platinum monoboride in P-1; r²SCAN; atomic volume: 12 A^3/atom [experimental value: PtB (P63/mmc): volume 9.91 Å³/atom (diffraction)]
InBr2Cl in C2; r²SCAN+rVV10; bulk modulus B: 16 GPa
Ra4PbS5 in I4; r²SCAN+rVV10; Bader partial charge averaged over Ra sites: 1.50 e; Bader partial charge averaged over Pb sites: 0.98 e; Bader partial charge averaged over S sites: -1.39 e
rubidium tetrathiomolybdate in Pnma; r²SCAN+rVV10; K/μ: 1.78; longitudinal acoustic velocity: 3.22 km/s; sound velocity v_T (shear mode): 1.83 km/s; Debye sound velocity v_D: 2.03 km/s; Debye temperature: 196 K; glass limit of κ_lat: 0.40 W m-1 K-1
MgCd4Se5 in I-4; r²SCAN+rVV10; shear modulus of elasticity: 14.9 GPa; Young's modulus E: 40.9 GPa; Poisson coefficient: 0.37; ρ_calc: 5.17 g/cc; bulk modulus: 53.2 GPa; universal anisotropy factor A_U: 1.3
As2Se2S in C2/m, Se on As's site, site 4i at 0.11 0 0.42; r²SCAN+rVV10 with HSE06 band edges; number of unpaired spins in charge state +1: 0.00; number of unpaired spins in charge state 0: 1; number of unpaired spins in charge state -1: 0.00; number of unpaired spins in charge state -3: 0.00
nickel diphosphide in Pnnm; GGA-PBEsol; atomic volume: 13 A^3/atom [experimental value: NiP2 (C2/c): volume 14.50 Å³/atom (diffraction)]
troilite (ferrous sulfide) in P-62c; r²SCAN shifted to the HSE06 gap; theoretical offset of the absorption onset above the band gap: 0.02 eV; direct absorption onset at α = 10 μm⁻¹: 2.37 eV; linear absorption coefficient (direct transitions, 589 nm): 0.00 per μm; η_max of an ideal 0.5 μm thick solar cell (direct transitions only): 15.2 %
MnNi2Cu in I-4m2; r²SCAN; average Bader volume of Mn: 10.4 Å³; average Bader volume of Ni: 11.9 Å³; average Bader volume of Cu: 11.6 Å³
K3CrF6 in Fm-3m; r²SCAN+U; CBM effective mass: 5.10 mₑ
B3 aluminium phosphide, Al-site Co (CoAl), under the most favorable growth conditions for the defect; r²SCAN with HSE06 band edges; E_f(q = +2, E_F = E_VBM): 1.64 eV; E_f(q = +1, E_F = E_VBM): 1.62 eV; E_f(q = 0, E_F = E_VBM): 2.05 eV; E_f(q = -1, E_F = E_VBM): 2.93 eV; E_f(q = -2, E_F = E_VBM): 5.61 eV
La3Ni8Ag in R3m; r²SCAN; real part of the dielectric function at 633 nm: 0.86; imaginary part of the dielectric function at 633 nm: 22